DFT results

Within DFT (LDA), KSi2P3 (C2/c) is found to have a heat of formation of -0.38 eV/atom.
Mo5Ta4 (I4/mmm, No. 139) was studied in DFT (r2SCAN), where its heat of formation equals -0.12 eV/atom.
Pu3BaK2O12 (P-1, No. 2) was studied in DFT (r2SCAN), where its heat of formation equals -2.57 eV/atom.
Within revTPSS, rutile (titania) is found to have a heat of formation of -3.06 eV/atom. In the lab, it shows a formation enthalpy of -943.9 kJ/mol (298 K, CODATA review of thermochemical data).